Calculated properties

formula & symmetry & theory & estimated Ce³⁺ 5d→4f emission energy [eV] \\
\hline
La$_{2}$B$_{4}$O$_{9}$ & P$\bar{1}$, no. 2 & an estimate of Ce³⁺'s light (PBEsol ΔSCF and a learned potential's force constants, scaled to measurement) & 3.63 \\